Simulation summary

Q: What does r2SCAN meta-GGA give for CaNi3 (R-3m)?
A: The energy of formation is -0.12 eV per atom.

Task: estimate the r2SCAN meta-GGA result for NbMn2Fe4Ga6 (Immm).
Answer: energy of formation -0.18 eV per atom

Task: estimate the r2SCAN+rVV10 result for PBr2Cl (P-1).
Answer: energy of formation -0.55 eV per atom

Q: What does r2SCAN meta-GGA give for Cu2HgI4 (P-4m2)?
A: The energy of formation is -0.25 eV per atom.

Task: estimate the DFT (PBE) result for NaCoPO4 (Pc).
Answer: energy of formation -1.82 eV per atom

Task: estimate the optB86b-vdW result for Ti3N3IF2 (Pmmm).
Answer: energy of formation -1.93 eV per atom

Q: What does r2SCAN meta-GGA give for Cs2Cd2W3O12 (P3)?
A: The energy of formation is -2.10 eV per atom.

Task: estimate the r2SCAN meta-GGA result for Cs2BeCoO4 (F-43m).
Answer: energy of formation -1.75 eV per atom

Q: What does r2SCAN meta-GGA give for Ti3IrGa5 (P-62m)?
A: The energy of formation is -0.54 eV per atom.

Task: estimate the r2SCAN+U+rVV10 result for FeGa2O4 (I4_1/amd).
Answer: energy of formation -2.00 eV per atom

Task: estimate the r2SCAN meta-GGA result for K2C2O4 (Cmmm).
Answer: energy of formation -1.67 eV per atom
As measured, K2C2O4 (Pbam) has a formation enthalpy of -1347 kJ/mol (powder, 298.15 K, solution calorimetry).

Task: estimate the r2SCAN meta-GGA result for Be6O3(BO3)2 (C2/c).
Answer: energy of formation -2.76 eV per atom

Task: estimate the r2SCAN meta-GGA result for Y3Ru2Te2 (R-3m).
Answer: energy of formation -1.01 eV per atom

Task: estimate the DFT (PBEsol) result for Ac2MgZrO6 (P2_1/c).
Answer: energy of formation -3.35 eV per atom

Task: estimate the DFT-LDA result for Heusler HfPd2In.
Answer: energy of formation -0.75 eV per atom

Task: estimate the r2SCAN meta-GGA result for MgZnS2 (P6_3mc).
Answer: energy of formation -1.23 eV per atom

Task: estimate the r2SCAN meta-GGA result for WSiC2 (P-4m2).
Answer: energy of formation 0.42 eV per atom

Q: What does r2SCAN meta-GGA give for Tl2PbMo3Se4 (P2_1/m)?
A: The energy of formation is -0.46 eV per atom.

Q: What does r2SCAN meta-GGA give for ZrNbAl (P6_3/mmc)?
A: The energy of formation is -0.30 eV per atom.

Q: What does DFT (PBE) give for CaAuP (P63/mmc)?
A: The energy of formation is -0.91 eV per atom.

Task: estimate the r2SCAN+rVV10 result for Na4MoO5 (C2/m).
Answer: energy of formation -2.04 eV per atom

Q: What does r2SCAN meta-GGA give for KAcSn2O6 (I-42m)?
A: The energy of formation is -2.35 eV per atom.

Q: What does r2SCAN meta-GGA give for LiUNbO6 (P2_1/c)?
A: The energy of formation is -3.00 eV per atom.

Q: What does PET-MAD-S 1.6 (machine-learned potential) give for TiMo3 (Cmmm)?
A: The energy of formation is -0.08 eV per atom.